scandium iridium oxide Sc3IrO6 in R-3, holes / HSE06 with spin–orbit coupling (remark: The holes are so heavy that they may hop rather than move in bands, which the calculation assumes) / peak τ-scaled power factor σS²/τ at 300 K: 4.0 ×10¹⁰ W/(m K² s) / peak τ-scaled power factor σS²/τ at 600 K: 2.6 ×10¹⁰ W/(m K² s) / peak τ-scaled power factor σS²/τ at 900 K: 1.8 ×10¹⁰ W/(m K² s)
cubic LaTe(100)/trigonal Sm2O2S(0001) junction / r²SCAN+rVV10 / shortest interfacial contact distance: 2.27 Å / interface dipole: 0.100 eV
CsAg intermetallic in Fm-3m / r2SCAN meta-GGA / ΔEf: 0.17 eV/atom
gamma-trisilicon tetranitride, +3% uniaxial strain parallel to [111] / DFT (PBEsol) / lowest q = 0 optical phonon frequency ν_opt (minus sign if imaginary): 296.1 cm^-1 / orientation-averaged phonon thermal conductivity at 300 K: 89.62 W/(m·K) / 300 K lattice thermal conductivity (LTC) transverse to the c axis: 90.94 W/(m·K) / κL,c(300 K): 87.00 W/(m·K) / average lattice thermal conductivity of the isotopically pure crystal at 300 K: 91.77 W/(m·K); vs experiment: unstrained Si3N4 (P63/m): thermal conductivity 69 W/(m K) (in the basal plane, 300 K); unstrained Si3N4 (phase not stated): thermal conductivity 19 W/(m K) (ceramic, hot pressed); unstrained Si3N4 (β, P63/m): thermal conductivity 180 W/(m K) (single crystal, along c, single grain within a sintered ceramic, thermoreflectance microscopy)